Computed values

Calculations on ordered Ga0.75Al0.25P0.75Sb0.25 [R3m] with r²SCAN yield a formation energy of -0.4 eV/atom. With r²SCAN, we obtain for BaCu2Au3 [P6/mmm] a magnitude of e²qQ/h at the Cu site of 13.5 MHz and a highest ν_NQR(Cu) of 6.73 MHz. Calculations on a neutral F monovacancy (site 3 of 3) in CsY2F7 [Cmmm] (40 atoms per supercell) with HSE yield an average nearest-neighbor outward relaxation at the defect site of -0.021 Å and a maximum displacement of a host atom from its unrelaxed position of 0.089 Å. Calculations on WO2F [Pc] with HSE yield a maximum absolute site-projected moment within W spheres of 0.40 μ_B. With r²SCAN, we obtain for Cu2CdSiS4 [Pmn21] (600 K) a median heat-carrier MFP of 64 nm, a median velocity of the phonons responsible for heat conduction of 2.3 km s⁻¹ and a median τ of heat-carrying phonons of 18 ps. Calculations on HfPt3Zn2 [P-3m1] with r²SCAN yield a bulk resistivity times mean free path along the axis where the product is largest of 21.1 ×10⁻¹⁶ Ω m². With r²SCAN, we obtain for CoNi [Cm] a μ0M of 1.42 T and a Fermi-level spin polarization of -68 %. Measurements on CoNi (alloy, Fm-3m) find a saturation moment per atom of 1.235 μB (magnetic induction). With r²SCAN, we obtain for Ag4TeO5 [I4/m] a ΔE_hull of 18 meV/atom, an E_coh of 3.33 eV/atom, a density ρ of 7.72 g/cc and a ΔEf with SOC of -0.523 eV/atom.